Computed values

Task: estimate the HSE result for UIClF in R3m, #160.
Answer: calculated least direct gap 2.67 eV

Q: What does HSE give for Na$_2$ZnRhF$_7$ in Imma, #74?
A: The calculated least direct gap is 4.46 eV and the calculated band gap with spin-orbit coupling is 4.34 eV.

Q: What does HSE give for SrBi$_2$O$_4$ in C2/m, #12?
A: The calculated least direct gap is 3.84 eV, the calculated band gap with spin-orbit coupling is 3.58 eV and the calculated least direct gap with spin-orbit coupling is 3.68 eV.

Task: estimate the HSE result for CaY$_2$F$_8$ in P4/mmm, #123.
Answer: calculated least direct gap 9.23 eV and calculated band gap with spin-orbit coupling 9.24 eV

Q: What does vdW-DF2 give for Pb$_3$Bi(PO$_4$)$_3$ in Cc, #9?
A: The calculated least direct gap is 3.55 eV.

Q: What does HSE give for Rb$_3$FeBr$_5$ in Ibam, #72?
A: The calculated least direct gap is 3.58 eV.

Task: estimate the r²SCAN result for Cu2MgSiS4 in Pmn21.
Answer: calculated least direct gap 2.22 eV
When it is measured, the band gap is 3.2 eV (powder, UV/Vis/NIR diffuse reflectance).

Q: What does HSE give for KFe3(CO3)4 in C2?
A: The calculated least direct gap is 1.06 eV.